Task: estimate the r2SCAN result for PbTaSe2 [P-6m2].
Answer: density of states at the Fermi level 0.44 per eV per atom

Task: estimate the r2SCAN with HSE06 band edges result for substitutional F on the O site in garnet-type Ca3Zn3Te2O12 (remark: further charges may be stable).
Answer: ZPL for capture of a valence-band hole (initial charge state -1) 3.31 eV, relaxation energy for hole capture in charge state -1 1.09 eV, mean phonon energy ħω for hole capture at q = -1 57 meV, lower-bound estimate of the Huang–Rhys parameter S for hole trapping in charge state -1 19.1, crossing-point barrier for nonradiative multiphonon hole capture by the center in charge state -1 1.13 eV and emission peak energy for radiative hole capture in charge state -1 2.22 eV

Q: What does PBEsol give for CaIn2S4 [I422, No. 97]?
A: The V/N is 23.6 Å3/atom.
Measurements on CaIn2S4 (Fd-3m) find a volume of 22.33 Å³/atom (diffraction).

Task: estimate the r2SCAN result for Mg2Co3Si [P6_3/mmc, No. 194].
Answer: bulk resistivity times mean free path along the axis where the product is largest 23.6 ×10⁻¹⁶ Ω m²

Q: What does r2SCAN give for NaNd3GeS7 [P6_3, No. 173]?
A: The NLO coefficient d_powder is 3.14 pm/V, the largest nonlinear optical coefficient d with fundamental and second harmonic polarised in the same direction is 3.62 pm/V and the Miller's delta is 0.019 pm/V.

Q: What does r2SCAN give for LaZn2GaAl (011) [Imm2, No. 44] (terminated by half a layer of La over Zn and, on the other side, terminated by half a layer of La over Al)?
A: The γ_avg is 1.36 J/m^2 and the half the trace of the mean surface stress tensor (tensile positive) is 0.9 N/m.

Task: estimate the PBEsol result for BaMnO2 [Cmcm, No. 63] (lattice parameters set to BaCuO2 values).
Answer: lowest zone-center optical phonon frequency (negative if imaginary) 64.56 cm-1

Q: What does HSE06 give for BaRu2O6 [Pbam, No. 55]?
A: The computed direct band gap is 1.71 eV.

Task: estimate the r2SCAN result for Mo2AlSi3 [P1, No. 1].
Answer: molybdenum 4d occupation number per atom 5.7, DOS-weighted average of E − EF over occupied Mo 4d states -2.69 eV, aluminum 3p occupation number per atom 2.1, DOS-weighted average of E − EF over occupied Al 3p states -4.44 eV, silicon 3p occupation number per atom 2.6 and DOS-weighted average of E − EF over occupied Si 3p states -4.40 eV

Task: estimate the r2SCAN with spin–orbit coupling result for electrons in SrBr2·H2O [Pnma].
Answer: S (300 K, doping 1e+18 cm⁻³) -349 uV/K, S (300 K, doping 1e+19 cm⁻³) -165 uV/K and S (300 K, doping 1e+20 cm⁻³) -46 uV/K

Q: What does r2SCAN give for ZrCuAu2 [Pmmn, No. 59]?
A: The V/N is 17.1 Å3/atom.

Task: estimate the r2SCAN result for MnCo3Pt4 [Pmma, No. 51].
Answer: density of states at the Fermi level 0.54 per eV per atom

Task: estimate the r2SCAN result for La2RuZn2 [C2/m, No. 12].
Answer: principal EFG component Vzz at the Ru site -10.9 ×10²¹ V/m², ruthenium electric field gradient (EFG) asymmetry parameter 0.19, magnitude of CQ(Ru) 121 MHz and frequency of the uppermost Ru NQR line 36.1 MHz

Task: estimate the r2SCAN+rVV10 result for Pnma NiSi(011) on F-43m CdTe(100).
Answer: shortest film–substrate distance 2.52 Å and interface dipole barrier -0.77 eV

Q: What does r2SCAN give for the (109) surface of Fe5Co4 [I4/mmm]?
A: The γ_surf is 2.67 J/m^2.

Q: What does r2SCAN give for Zr2NiAl3 [R-3m, No. 166] (remark: The state that began with all its spins parallel has moments of quite other sizes, and lies 10 meV per spin above this order in r2SCAN, which is far less than in the model. So its spins don't follow the model, and none of these values can be relied on)?
A: The average zirconium spin moment with its induced spin polarisation included is 0.55 μ_B and the average nickel spin moment with its induced spin polarisation included is 0.39 μ_B.

Task: estimate the r2SCAN result for ScPtP [P21/m].
Answer: plasma frequency 1.86 eV, RMS Fermi velocity 3.37 ×10⁵ m/s, figure of merit ρ0λ 50.0 ×10⁻¹⁶ Ω m², lowest Drude plasma frequency 1.42 eV, ωp,max 2.48 eV and ρλ along the most favorable axis 29.0 ×10⁻¹⁶ Ω m²

Task: estimate the r2SCAN+U result for Mg3NiO4 [Pm-3m].
Answer: computed direct band gap 4.30 eV

Task: estimate the r2SCAN result for RbMgRhF6 [Imma].
Answer: elastic stiffness C44 40.6 GPa, elastic stiffness C55 27.2 GPa and elastic stiffness C66 29.6 GPa

Q: What does r2SCAN give for Ti2RuRh [Fm-3m]?
A: The V/N is 14.5 Å3/atom.

Task: estimate the r2SCAN with spin–orbit coupling result for Ca3ZnON2 [P4/mmm, No. 123] (remark: The undoped crystal's own electrons and holes change the coefficient by 10 μV/K or more up to 10¹⁹ per cm³ at 900 K, and the second set's often at heavier doping and lower temperature too. Those values hang on the gap, and on giving electrons and holes the same relaxation time. r2SCAN usually makes a gap too narrow. HSE06 gives these bands a gap of 1.47 eV).
Answer: intrinsic thermopower at 600 K 20 uV/K

Task: estimate the HSE06 result for Ga2HfO5 [C2/m, No. 12].
Answer: computed direct band gap 5.06 eV, calculated density 6.39 g/cm3 and E_hull (compound itself excluded from the hull) 62 meV per atom

Q: What does r2SCAN give for Sr3W2O7 [I4/mmm]?
A: The calculated density is 7.56 g/cm3, the E_hull (compound itself excluded from the hull) is 168 meV per atom, the energy of cohesion is 6.08 eV atom⁻¹ and the DOS at the Fermi level is 0.33 per eV per atom.

Task: estimate the r2SCAN+rVV10 result for MgMn2Te4 [Fd-3m, No. 227].
Answer: nearest-neighbour bond length d(Mg–Te) 2.75 Å and nearest-neighbour bond length d(Mn–Te) 2.81 Å